Crystal, Symmetry, Functional, Result, experiment
tetragonal platinum silicide PtSi, I4/mcm, PBEsol+SOC, ħω_p 2.8 eV; root mean square electron velocity on the Fermi surface 0.62 ×10⁶ m/s; spin-summed Fermi-level DOS 0.16 per eV per atom; Eliashberg coupling constant λ 0.19; transport electron-phonon coupling constant 0.18; λtr-weighted median phonon energy 11 meV, "PtSi (Pnma): plasma energy 3.69 eV (film, IR ellipsometry)"
Zr5Ag, P4/mmm, DFT (r2SCAN), elastic constant C11 153 GPa; elastic constant C12 48.6 GPa; elastic constant C13 82.7 GPa; elastic constant C33 126 GPa; elastic constant C44 60.6 GPa; elastic constant C66 25.8 GPa, -